Calculated properties

We ran r2SCAN on trigonal Ir1 O6 Rh1 Sr1 [P312] and found that its d ln μ/d ln V of the magnetic moment μ is 0.57 and its bulk modulus of elasticity is 93.0 GPa.

When cubic Fe4 Sc1 Y1 [F-43m] is calculated with r2SCAN, the d ln μ/d ln V of the magnetic moment μ is 0.87 and the bulk modulus of elasticity is 103 GPa.

When hexagonal Ba3 La1 [P-6m2] is calculated with r2SCAN, the d ln μ/d ln V of the magnetic moment μ is 0.79 and the bulk modulus of elasticity is 10.2 GPa.

When cubic Fe4 Ti1 Y1 [F-43m] is calculated with r2SCAN, the d ln μ/d ln V of the magnetic moment μ is 0.85 and the bulk modulus of elasticity is 120 GPa.

When CaLa12Co6 [Im-3] is calculated with r2SCAN, the d ln μ/d ln V of the magnetic moment μ is 4.26 and the bulk modulus of elasticity is 29.9 GPa.

We ran r2SCAN on trigonal O1 Sc2 [P-3m1] and found that its d ln μ/d ln V of the magnetic moment μ is -0.39 and its bulk modulus of elasticity is 111 GPa.

When orthorhombic Ga5 Ni1 Sc6 [Cmmm] is calculated with r2SCAN, the d ln μ/d ln V of the magnetic moment μ is 0.06 and the bulk modulus of elasticity is 88.9 GPa.

We ran r2SCAN on monoclinic Co1 La8 Ni2 [C2/m] and found that its d ln μ/d ln V of the magnetic moment μ is 6.05 and its bulk modulus of elasticity is 24.6 GPa.

When ThCo2Sn2 [P4/nmm] is calculated with r2SCAN, the d ln μ/d ln V of the magnetic moment μ is 2.14 and the bulk modulus of elasticity is 103 GPa.

When monoclinic Cr3 S2 Se2 [C2/m] is calculated with r2SCAN, the d ln μ/d ln V of the magnetic moment μ is 0.32 and the bulk modulus of elasticity is 73.4 GPa.

When tetragonal Co1 La1 N1 P1 [P4/nmm] is calculated with r2SCAN, the d ln μ/d ln V of the magnetic moment μ is 2.97 and the bulk modulus of elasticity is 162 GPa.

We ran r2SCAN+U on triclinic ferrous pyrophosphate [P-1] and found that its d ln μ/d ln V of the magnetic moment μ is 0.04 and its bulk modulus of elasticity is 93.9 GPa.

When Nd3Co3Ga [Cmcm] is calculated with r2SCAN (remark: 4f moments left out), the d ln μ/d ln V of the magnetic moment μ is 1.52 and the bulk modulus of elasticity is 67.7 GPa.

We ran r2SCAN on cubic Ni6 Sc12 Zn1 [Im-3] and found that its d ln μ/d ln V of the magnetic moment μ is 0.09 and its bulk modulus of elasticity is 78.5 GPa.

When Nb6Mo5Mn [Immm] is calculated with r2SCAN, the d ln μ/d ln V of the magnetic moment μ is 2.59 and the bulk modulus of elasticity is 188 GPa.

When monoclinic Ag4 F7 Zn1 [C2/m] is calculated with r2SCAN, the d ln μ/d ln V of the magnetic moment μ is 0.03 and the bulk modulus of elasticity is 46.3 GPa.

When tetragonal Co4 Ta1 Ti5 [P4/mmm] is calculated with r2SCAN, the d ln μ/d ln V of the magnetic moment μ is 1.98 and the bulk modulus of elasticity is 159 GPa.

We ran r2SCAN on orthorhombic In3 La4 Sn1 [Pmm2] and found that its d ln μ/d ln V of the magnetic moment μ is -0.22 and its bulk modulus of elasticity is 51.1 GPa.

We ran r2SCAN on HfTiGe [I4/mmm] and found that its d ln μ/d ln V of the magnetic moment μ is 2.49 and its bulk modulus of elasticity is 135 GPa.

When hexagonal Ga1 In1 Pd2 Ti2 [P-6m2] is calculated with r2SCAN, the d ln μ/d ln V of the magnetic moment μ is 2.83 and the bulk modulus of elasticity is 134 GPa.

We ran r2SCAN on orthorhombic Pt2 Ti3 V3 [Pmm2] and found that its d ln μ/d ln V of the magnetic moment μ is 8.07 and its bulk modulus of elasticity is 186 GPa.

We ran r2SCAN on tetragonal Ge3 Ni12 Sn1 [P4/mmm] and found that its d ln μ/d ln V of the magnetic moment μ is 3.29 and its bulk modulus of elasticity is 206 GPa.

We ran r2SCAN+U on monoclinic Cr1 F5 Mn1 [C2/c] and found that its d ln μ/d ln V of the magnetic moment μ is 0.02 and its bulk modulus of elasticity is 86.3 GPa.

In experiments on CrN (Pnma), the bulk modulus is 262 GPa (powder, 295 K, synchrotron XRD in a diamond-anvil cell). When hexagonal chromium nitride [P-6m2] is calculated with r2SCAN, the d ln μ/d ln V of the magnetic moment μ is 2.33 and the bulk modulus of elasticity is 223 GPa.

We ran r2SCAN on LaNi5Sn [P63/mmc] and found that its d ln μ/d ln V of the magnetic moment μ is 2.93 and its bulk modulus of elasticity is 138 GPa.

We ran r2SCAN on cubic Co1 Ir1 Sc1 Sn1 [F-43m] and found that its d ln μ/d ln V of the magnetic moment μ is 0.88 and its bulk modulus of elasticity is 161 GPa.

We ran r2SCAN+U on Ba3Ni2O6 [I4/mmm] and found that its d ln μ/d ln V of the magnetic moment μ is 1.47 and its bulk modulus of elasticity is 96.5 GPa.

When hexagonal In1 Se2 V1 [P-6m2] is calculated with r2SCAN, the d ln μ/d ln V of the magnetic moment μ is 2.51 and the bulk modulus of elasticity is 42.5 GPa.

When tetragonal Rh₂CoSb is calculated with r2SCAN, the d ln μ/d ln V of the magnetic moment μ is 0.55 and the bulk modulus of elasticity is 201 GPa.

When tetragonal Cr1 Ga1 Ti2 [P4/mmm] is calculated with r2SCAN, the d ln μ/d ln V of the magnetic moment μ is 3.80 and the bulk modulus of elasticity is 139 GPa.

We ran r2SCAN on CaY5Al3 [P63/mcm] and found that its d ln μ/d ln V of the magnetic moment μ is 0.71 and its bulk modulus of elasticity is 52.6 GPa.

When monoclinic Ag2 Au1 F3 [C2/m] is calculated with r2SCAN, the d ln μ/d ln V of the magnetic moment μ is 0.51 and the bulk modulus of elasticity is 40.9 GPa.